DFT results

With r2SCAN+rVV10, we obtain for In2SeS2 (P-3m1) a mh* (ab plane) of 1.6 mₑ and a mh* along c of 0.43 mₑ.
With DFT-r2SCAN, we obtain for SnAgLi2 (Fm-3m) an atomic volume of 17 Å³/atom. In experiments on it, the volume is 17.68 Å³/atom (diffraction).